Mg2Zn2STe2Se (Pm) was studied in PET-OMAD-S (machine-learned potential), where its min. optical phonon freq. at Γ (imag. as negative) equals 36.93 cm⁻¹.
C12H14N2O2S2 (P-1) was studied in r2SCAN+rVV10, where its m_e* equals 13.00 m_0.
Np2AmO6 (P-3m1) was studied in hybrid DFT (HSE06), where its calculated bandgap E_g for a single spin orientation equals 5.34 eV.
Within DFT (r2SCAN), hcp zirconium is found to have an atomic volume of 24 Å³ per atom. When it is measured, the volume is 23.28 Å³/atom (diffraction).
Within DFT (r2SCAN), LaY3Mg (C2/m) is found to have an atomic volume of 33 Å³ per atom.
A Vac_H center in α-ZrP (Zr(HPO4)2·H2O) (on the 4e position, fractional coordinates 0.31, 0.72, 0.83) was studied in r2SCAN+rVV10 with HSE06 band edges (remark: further charges may be stable; The perfect crystal gains by a distortion that a defect or a carrier set off in another calculation, so it is probably unstable at 0 K, and these numbers are for the undistorted form), where its (0/−1) acceptor level above the valence band equals 2.67 eV and its (0/−1) acceptor level below the conduction band equals 4.17 eV.
Within r2SCAN+U, Mg2CrV3O11 (P-1) is found to have a magnetic moment per atom of 0.0 Bohr magnetons per atom.
Within DFT (r2SCAN), Sr4PbPt4O11 (P-1) is found to have a C45 of 0.3 GPa, a C46 of -2.9 GPa and a C56 of -2.7 GPa.
Within r2SCAN+rVV10, AgSeS2O8 (C2/m) is found to have a C44 of 25.6 GPa, a C55 of 7.4 GPa, a C66 of 7.2 GPa, a C15 of 6.3 GPa, a C25 of 6.6 GPa and a C35 of 1.8 GPa.
Within r2SCAN+rVV10, SrCa3Ni (P-1) (remark: metallic, and in good metals electrons carry most of the heat) is found to have a K/μ of 2.16, a longitudinal sound velocity v_L of 3.57 km s⁻¹, a transverse elastic wave velocity v_t of 1.91 km s⁻¹, an average acoustic velocity of 2.13 km s⁻¹, a θ_D of 193 K and a κ_L,min of 0.38 W/mK.
Within DFT-PBEsol, the AuO (110) surface (I41/a) (7.2 Å thick film) is found to have a calculated energy band gap of 0.0 eV.
The (010) surface of Hf5TaC6 (C2/m) (4.9 Å film) was studied in HSEsol, where its electronic density of states near the Fermi level (within about 0.2 eV) equals 0.327 states/eV per atom.
Within DFT (r2SCAN), LiSc2Mg5 (I4/mmm) is found to have a per-atom electron population of the occupied Sc(3d) states of 2.1 and an E_F-referenced center of mass of the occupied Sc 3d partial DOS of -0.99 eV.
K2NiF4-type Ca2SiO4 (I4/mmm) was studied in BEEF-vdW, where its atomic volume equals 11 Å³ per atom. Experiment gives Ca2SiO4 (P21/c) a volume of 12.36 Å³/atom (diffraction).
Within DFT (r2SCAN), Ba2Au7Ga2 (C2/m) is found to have a density of states at the Fermi level with spin-orbit coupling of 0.32 per eV per atom.
Within r2SCAN+U, Sr2CuO2F2 (I4/mmm) is found to have a zz component of the Sr electric-field-gradient tensor in its principal axis system of -7.70 ×10²¹ V/m², a η_Q(Sr) of 0.00, a Sr quadrupolar coupling magnitude of 56.8 MHz, a highest-frequency Sr NQR line of 9.46 MHz, a zz component of the Cu electric-field-gradient tensor in its principal axis system of -7.03 ×10²¹ V/m² and a η_Q(Cu) of 0.00.
Within r2SCAN with HSE06's shift, a-In0.5Sn0.25Zn0.19W0.06O1.62 (remark: a learned potential made the glass) is found to have a calculated Tauc gap of 2.456 eV and a refractive index at a wavelength of 633 nm of 2.121.
Sc4PdZn2Ga (R-3m) was studied in DFT (r2SCAN), where its interband imaginary permittivity ε″ at 3 eV equals 13 and its interband imaginary permittivity ε″ at 5 eV equals 9.8.
CdZn4S2Te3 (R3m) (-0.8% biaxial strain parallel to (10-10)) was studied in MACE-MPA-0+D3(BJ) (machine-learned potential) (remark: without LO-TO splitting), where its maximum zone-center phonon frequency (no LO-TO splitting) equals 302 cm⁻¹.
Y2PtAs2 (P63mc) was studied in DFT (r2SCAN), where its calculated energy band gap equals 0.0 eV.
Within r2SCAN+rVV10 shifted to the HSE06 gap, C8H12N8O5 (P-1) is found to have a refractive index at 589 nm for light polarized at 40° to b of 1.48, a refractive index at 589 nm at 26° to the c axis of 1.88 and a real part of the refractive index at 589 nm with the electric field 48° off the a axis of 1.99.
Within DFT (r2SCAN), Ce3AsS5Cl2 (Cc) is found to have a zz component of the As electric-field-gradient tensor in its principal axis system of -16.7 ×10²¹ V/m², a η_Q(As) of 0.06, an As quadrupolar coupling magnitude of 126 MHz and a highest-frequency As NQR line of 63.0 MHz.
a VN (100)/ScPd3 (100) stack was studied in r2SCAN+rVV10, where its ideal work of separation equals 2.79 J/m², its shortest nearest-neighbor distance across the interface equals 2.11 Å and its contact potential equals -0.36 eV.
Within r2SCAN+rVV10, Y7P3 (P63mc) is found to have a Bader volume averaged over Y sites of 22.2 Å3 and a Bader volume averaged over P sites of 31.6 Å3.